DFT results

1. Cd₂SiTe₄ (I4̄2m): r²SCAN+rVV10 formation energy relative to the convex hull 12 meV atom⁻¹, atomisation energy per atom 2.82 eV atom⁻¹, crystal density 5.34 g/cm3, formation energy with SOC -0.311 eV atom⁻¹
2. C₁₅H₁₅CuN₂O₆P (P1̄): r²SCAN+rVV10 computed minimum direct band gap 1.99 eV
3. Ca₃YNP₂ (Immm), +1.5% uniaxial strain along [001], other dimensions held: GGA-PBEsol electron band mass 0.24 m0
4. hexagonal boron nitride: r²SCAN+rVV10 G-modulus 100 GPa, Young's modulus E 245 GPa [experimental value: Young's modulus 84 GPa (hexagonal, ceramic, hot-pressed, parallel direction); BN (zincblende, F-43m): shear modulus 399 GPa (single crystal, Brillouin scattering)]
5. Mg₃Al₁₄O₂₄ (Cm), at 600 K: r²SCAN a-axis phonon thermal conductivity κ_ph 8.9 W/(m·K), b-direction phonon thermal conductivity k_ph 11 W/(m·K), c-axis phonon thermal conductivity k_ph 8.5 W/(m·K)
6. sodium beryllate (P2₁/c): r²SCAN crystal density 2.48 g/cm3, decomposition energy (negative if stable) -12 meV atom⁻¹, atomisation energy per atom 4.40 eV atom⁻¹
7. MgHf₂Nb (P4/mmm): r²SCAN wavelength of the dip in R(λ) 430 nm, reflectance R(λ_dip) 46 %
8. InB₃O₆ (C2): r²SCAN ν of the strongest IR band 1440 cm-1, band strength A of the most intense IR absorption 2418 km/mol, total IR intensity 8927 km/mol, frequency of the highest polar LO mode 1576 cm-1
9. CrRuF6 (R-3): r²SCAN+U Curie transition temperature 103 K, mean-field critical temperature 134 K, Curie–Weiss θ -46 K, magnon band width 62 meV, spin-wave stiffness coefficient 191 meV Å², micromagnetic exchange constant 1.6 pJ/m
10. xilingolite (Pb₃Bi₂S₆): HSE computed minimum direct band gap 1.01 eV, computed E_g (with SOC) 0.47 eV, computed direct band gap with SOC 0.47 eV
11. K₂TlTaSe₄ (I4̄2m): GGA-PBEsol lowest zone-center optical phonon frequency (negative if imaginary) 39.11 cm-1, direction-averaged optical dielectric constant 5.649, mean long-wavelength refractive index 2.377, optical anisotropy Δn (n_e − n_o) 0.423
12. ZrReSn2S8 (C2/m): r²SCAN density of states N(E) averaged over approximately E_F ± 0.4 eV 0.466 states/eV per atom